Computed values

## Mg3MoN4 (Pmn21), interstitial Mo
r2SCAN with HSE06 band edges results
remark: further charges may be stable
(+3/+2) CTL above the VBM: 1.37 eV
(+3/+2) CTL below the CBM: 2.89 eV

## Rb$_2$Li$_2$ThTe$_4$ (C2/m, no. 12)
r2SCAN+rVV10 results
shear modulus of elasticity: 14.4 GPa
Young's modulus E: 36.1 GPa
Poisson's ratio: 0.26
density: 5.00 g/cm^3
K: 24.9 GPa
elastic anisotropy (universal index): 0.30

## Ca$_3$CoNb$_2$O$_9$ (P2$_1$/c, no. 14)
HSE06 results
max abs(m) in Co atomic spheres: 2.64 μB

## K6U2Mo4O21 (P-1)
HSE06 results
calculated minimum direct band gap: 4.19 eV
calculated E$_g$ (with SOC): 3.80 eV
calculated E$_g$^dir (with SOC): 3.81 eV

## Tl3PbCl5 (P41)
r2SCAN+rVV10 results
electron eff. mass (ab plane): 1.5 m_0
electron effective mass along c: 0.49 m_0

## Co$_8$Ge$_2$B$_3$ (Pmmn, no. 59)
r²SCAN results
ω$_p$: 1.91 eV
RMS Fermi velocity: 1.78 ×10⁵ m/s
ρ·λ: 25.5 ×10⁻¹⁶ Ω m²
lowest Drude plasma frequency: 1.10 eV
largest intraband plasma frequency: 2.70 eV
ρλ product along the best axis: 13.0 ×10⁻¹⁶ Ω m²

## Sr$_3$ScTi$_2$O$_9$ (P$\bar{3}$m1, no. 164), neutral $\mathrm{V_{Ti}}$ center, 30-atom supercell, referenced to the pure elements
r2SCAN+SOC results
remark: doubtful: it includes the strain energy of another functional's geometry
formation energy: 18.16 eV

## C15H17AgN2O2S (P-1)
r2SCAN+rVV10 results
mean Bader atomic volume of silver: 26.2 Å3
mean Bader atomic volume of carbon: 10.0 Å3
mean Bader atomic volume of oxygen: 17.0 Å3
mean Bader atomic volume of nitrogen: 12.6 Å3
mean Bader atomic volume of hydrogen: 6.5 Å3
mean Bader atomic volume of sulfur: 5.6 Å3

## Y$_6$Ru$_5$Pt (Immm, no. 71)
r²SCAN results
shear modulus of elasticity: 51.6 GPa
Young's modulus E: 135 GPa
Poisson's ratio: 0.31
density: 8.65 g/cm^3
K: 120 GPa
elastic anisotropy (universal index): 0.23

## hawleyite (CdS)
LAK results
aggregate shear modulus: 18.6 GPa
isotropic Young's modulus: 50.4 GPa
polycrystalline Poisson's ratio ν: 0.356
stiffness matrix element C11: 72.1 GPa
stiffness matrix element C12: 51.3 GPa
stiffness matrix element C13: 51.3 GPa
observed: CdS (P63mc): Young's modulus = 45 GPa, Poisson's ratio = 0.364 (isotropic average of measured elastic constants); CdS (hexagonal, P63mc): shear modulus = 15 GPa (polycrystal, 293 K)

## Zn$_8$Sc$_3$Ti$_{10}$Ta$_3$O$_{40}$ (Pm, no. 6), (201) surface plane
r²SCAN results
surface energy per unit area: 0.91 J/m²

## SrHf(BO$_3$)$_2$ (R$\bar{3}$, no. 148)
r²SCAN results
calculated E$_g$^dir (with SOC): 5.90 eV

## Ba6ZrTe3Se5 (Fmm2)
LDA results
effective mass of electrons: 0.62 m_0

## SrPdAg (Cmcm, no. 63)
r²SCAN results
4d orbital population per Pd atom (occupied states): 9.7
palladium 4d band centre (filled states only, Fermi level at zero): -2.52 eV
4d orbital population per Ag atom (occupied states): 9.9
silver 4d band centre (filled states only, Fermi level at zero): -4.87 eV

## amorphous AlBSiSrO$_x$ (Al:B:Si:Sr = 54:25:16:5)
r2SCAN+rVV10 results
remark: a learned potential made the glass
density: 2.75 g/cm^3

## BeSnN$_2$ (I$\bar{4}$2d, no. 122)
r²SCAN results
ratio of bulk modulus to shear modulus: 1.68
longitudinal speed of sound: 7.19 km s⁻¹
transverse acoustic velocity: 4.14 km s⁻¹
average sound velocity: 4.60 km s⁻¹
Debye temperature (Θ$_D$): 616 K
κ$_{ph}$,min: 1.7 W m⁻¹ K⁻¹